In the laboratory, AlF3 (R-3c, hexagonal axes, 24 atoms per cell, diffraction) shows a unit cell volume of 261.5 Å³. According to lab measurements, Y (bcc, Im-3m, 2 atoms per cell, high-temperature phase) has a unit cell volume of 67.92 Å³. According to lab measurements, MgO (rocksalt, Fm-3m, Z = 4, quoted experiment) has a unit cell volume of 74.72 Å³. According to lab measurements, BaMn2Ge2 (I4/mmm, Z = 2) has a unit cell volume of 219.6 Å³. According to lab measurements, ZnSe (hexagonal, P63mc, Z = 2) has a unit cell volume of 90.3 Å³. According to lab measurements, LiCl (cF8, Fm-3m, 8 atoms per cell) has a unit cell volume of 135 Å³. In the laboratory, PdSbTe (P213, 12 atoms per cell) shows a unit cell volume of 278.8 Å³. According to lab measurements, ScAs (NaCl type, Fm-3m, Z = 4, 298 K) has a unit cell volume of 163.1 Å³. According to lab measurements, PH17C6IN (P212121, 104 atoms per cell, 223 K, diffraction) has a unit cell volume of 1104 Å³. According to lab measurements, Li3HS (cubic antiperovskite, Pm-3m, 5 atoms per cell, 300 K, synchrotron powder XRD) has a unit cell volume of 57.15 Å³. In the laboratory, InP (F-43m, Z = 4, diffraction) shows a unit cell volume of 200.2 Å³. In the laboratory, BaPo (Fm-3m, 8 atoms per cell) shows a unit cell volume of 360.8 Å³. According to lab measurements, CaF2 (CaF2 type, Fm-3m, Z = 4, powder, 304 K, X-ray diffraction) has a unit cell volume of 163.2 Å³. According to lab measurements, BaV2O6 (C222, Z = 6, synchrotron powder X-ray diffraction) has a unit cell volume of 846.9 Å³. According to lab measurements, TlTe (I4/mcm, Z = 16) has a unit cell volume of 1038 Å³. In the laboratory, ZnS (hexagonal, P63mc, Z = 2) shows a unit cell volume of 78.84 Å³. According to lab measurements, ZrV2O7 (cubic, Pa-3, 40 atoms per cell, ceramic, 423 K, XRD Rietveld refinement) has a unit cell volume of 685 Å³. In the laboratory, BaSn5 (hexagonal, AlB2-derived variant, P6/mmm, Z = 1, 300 K, powder x-ray diffraction with Si internal standard) shows a unit cell volume of 177.1 Å³. According to lab measurements, KTl (NaTl type, Fd-3m, Z = 8, metastable, at 1 bar after pressure release, mixed with orthorhombic phase, X-ray diffraction) has a unit cell volume of 513.9 Å³. In the laboratory, BaTiCu4P4O17 (tetragonal, P4212, 54 atoms per cell, 300 K, powder XRD) shows a unit cell volume of 657.7 Å³. In the laboratory, SiO2 (stishovite, P42/mnm, 6 atoms per cell, 298 K) shows a unit cell volume of 46.65 Å³. According to lab measurements, Hg2GeSe4 (I-4, 14 atoms per cell, 150 K, diffraction) has a unit cell volume of 362.2 Å³. In the laboratory, Ca (β, hcp, P63/mmc, 2 atoms per cell) shows a unit cell volume of 86.85 Å³. In the laboratory, TeO3 (R-3c, hexagonal axes, Z = 6, diffraction) shows a unit cell volume of 270.4 Å³. According to lab measurements, Sr3CoIrO6 (R-3c, hexagonal axes, 66 atoms per cell, X-ray powder diffraction) has a unit cell volume of 894.2 Å³. According to lab measurements, BaZnBi2 (tetragonal, isostructural with SrMnBi2, I4/mmm, 16 atoms per cell, powder XRD refinement) has a unit cell volume of 518.4 Å³. According to lab measurements, ZrGeO4 (I41/a, 24 atoms per cell, X-ray diffraction) has a unit cell volume of 249.8 Å³. In the laboratory, NiSb (NiAs type, P63/mmc, Z = 2, composition may deviate from nominal) shows a unit cell volume of 67.92 Å³. According to lab measurements, NaLiSi2H4O7 (C2/c, Z = 4, diffraction) has a unit cell volume of 602.6 Å³. In the laboratory, Th3N4 (Al4C3 type, R-3m, hexagonal axes, Z = 3, 298 K, X-ray powder diffraction) shows a unit cell volume of 355.4 Å³. In the laboratory, HoNiSb (F-43m, Z = 4, diffraction) shows a unit cell volume of 248.9 Å³. According to lab measurements, Co3Mo3C (Fd-3m, 112 atoms per cell, powder X-ray diffraction) has a unit cell volume of 1356 Å³.